First-principles data

Calculations on La$_2$W$_4$Pb$_3$SiC$_2$ (space group #107) with MACE-MPA-0 (machine-learned potential) yield a volume of 19.9 Å³/atom.
Calculations on La3Ag3Ga (space group C2/m) with r2SCAN meta-GGA yield a volume of 26.9 Å³/atom.
Calculations on Hf$_2$PtN (space group #63) with r2SCAN meta-GGA yield a volume of 14.9 Å³/atom.
Calculations on SrCo2GeO6 (space group I4mm) with r2SCAN+U yield a volume of 13.0 Å³/atom.
With r2SCAN meta-GGA, we obtain for Mg$_2$TiIr$_2$ (space group #139) a volume of 15.9 Å³/atom.
With r2SCAN+rVV10, we obtain for C7H7N3O3 (space group Pmn21) a volume of 9.5 Å³/atom. Experimentally, it has a volume of 10.04 Å³/atom (100 K, diffraction).
With r2SCAN meta-GGA, we obtain for ZnS (space group #156) (-1% (10-10) biaxial strain) a volume of 19.3 Å³/atom. Experimentally, unstrained ZnS (P63mc) has a volume of 19.81 Å³/atom (diffraction).
With r2SCAN+U, we obtain for ordered Hf$_{0.8}$Ti$_{0.2}$O (space group #157) a volume of 12.1 Å³/atom.